Task: estimate the r2SCAN+U result for orthorhombic TmVO3 (temp. 300 K).
Answer: wavenumber below which vibrational modes carry 50% of the heat current 60 cm⁻¹ and wavenumber below which vibrational modes carry 90% of the heat current 273 cm⁻¹

Q: What does DFT-r2SCAN give for tetragonal Fe3Co5 (P4/mmm) (remark: metallic, and in good metals electrons carry most of the heat)?
A: The Pugh ratio (K/G) is 1.91, the longitudinal acoustic velocity is 6.31 km s⁻¹, the transverse elastic wave velocity vt is 3.50 km s⁻¹, the Debye sound velocity vD is 3.90 km s⁻¹, the Debye characteristic temperature is 518 K and the lower limit of lattice thermal conductivity is 1.5 W/mK.

Q: What does r2SCAN+D3(BJ) give for monoclinic Sb2Ga2Se3Te3 (P2/m)?
A: The density ρ is 6.111 g/cm^3, the mean nearest-neighbour (NN) spacing is 2.696 angstrom, the a is 6.914 angstrom, the lattice parameter b is 4.043 angstrom, the lattice constant c is 9.753 angstrom and the conventional-cell β is 91.68 °.

Q: What does DFT-r2SCAN give for tetragonal Y2Pd4SnGe3 (P-4m2)?
A: The real permittivity ε′ at 633 nm is -7.1 and the imaginary dielectric function ε2(633 nm) is 11.

Task: estimate the DFT-r2SCAN result for B2 ScCd.
Answer: phonon cutoff frequency 219 cm⁻¹, ⟨ωph⟩ 130 cm⁻¹, equivalent Debye temperature for the first phonon frequency moment 249 K, width of the widest forbidden frequency range between phonon bands 23 cm⁻¹, ZPE 24.2 meV atom⁻¹ and specific isochoric heat capacity cv at T = 298 K 0.305 J/g·K

Q: What does r2SCAN+U give for tetragonal CaMg30TiO32 (P4/mmm)?
A: The electric field gradient (EFG) Vzz at calcium nuclei is 0.195 ×10²¹ V/m², the EFG asymmetry parameter η at the Ca site is 0.00, the magnitude of the Ca quadrupole coupling constant is 0.193 MHz, the frequency of the uppermost Ca NQR line is 0.041 MHz, the electric field gradient (EFG) Vzz at titanium nuclei is -6.24 ×10²¹ V/m² and the EFG asymmetry parameter η at the Ti site is 0.00.

Q: What does DFT-PBEsol give for monoclinic Ca2O2Cl3 (C2/m) (uniaxial [100] strain of -2%) (remark: without LO-TO splitting)?
A: The highest optical phonon frequency at Γ is 1143 cm⁻¹.

Q: What does DFT-HSE06 give for tetragonal Hf2WIn (P4/mmm)?
A: The mean atomic volume is 20.1 Å³/atom.

Q: What does r2SCAN+rVV10 give for triclinic TlAg2TcBr8 (P-1)?
A: The Bader partial charge averaged over Tl sites is 0.88 e, the Bader partial charge averaged over Ag sites is 0.53 e, the Bader partial charge averaged over Tc sites is 1.38 e and the Bader partial charge averaged over Br sites is -0.41 e.

Task: estimate the DFT-r2SCAN result for tetragonal V4Rh4Ir5 (I4/m).
Answer: real permittivity ε′ at 633 nm -5.3 and imaginary dielectric function ε2(633 nm) 49

Q: What does DFT-r2SCAN give for rhombohedral K4ZnSb2 (R-3m)?
A: The lowest optical-branch frequency at the BZ center (negative for an imaginary mode) is 25.85 cm⁻¹.

Task: estimate the r2SCAN+rVV10 result for cubic KMgBO3 (P213).
Answer: mean atomic volume 13.0 Å³/atom
In experiments on KMgBO3 (P213), the volume is 13.30 Å³/atom (295 K, diffraction).

Task: estimate the r2SCAN+rVV10 shifted to the HSE06 gap result for trigonal Tl2Y2Te3S (P3m1).
Answer: long-wavelength limit of the optical refractive index n∞ 2.90, electronic dielectric constant 8.39, index of refraction n for 589 nm light 3.28, Δn (long-wavelength limit) 0.118, optical birefringence at 589 nm 0.126 and lowest photon energy with direct absorption coefficient α_dir ≥ 1 μm⁻¹ 2.69 eV

Q: What does r2SCAN+U+rVV10 give for LiTl2CrBr6 (P21/c)?
A: The hull distance is 21 meV atom⁻¹, the density ρ is 5.75 g/cm^3 and the formation energy E_f calculated with spin–orbit coupling (SOC) is -1.076 eV per atom.

Task: estimate the DFT-r2SCAN result for tetragonal Ba3In2O4S2 (I4/mmm).
Answer: m* of holes parallel to the (001) plane 0.65 m_e

Q: What does DFT-PBEsol give for a free-standing 2D crystal of Pd3V2S8?
A: The ionization potential (IP) is 6.93 eV.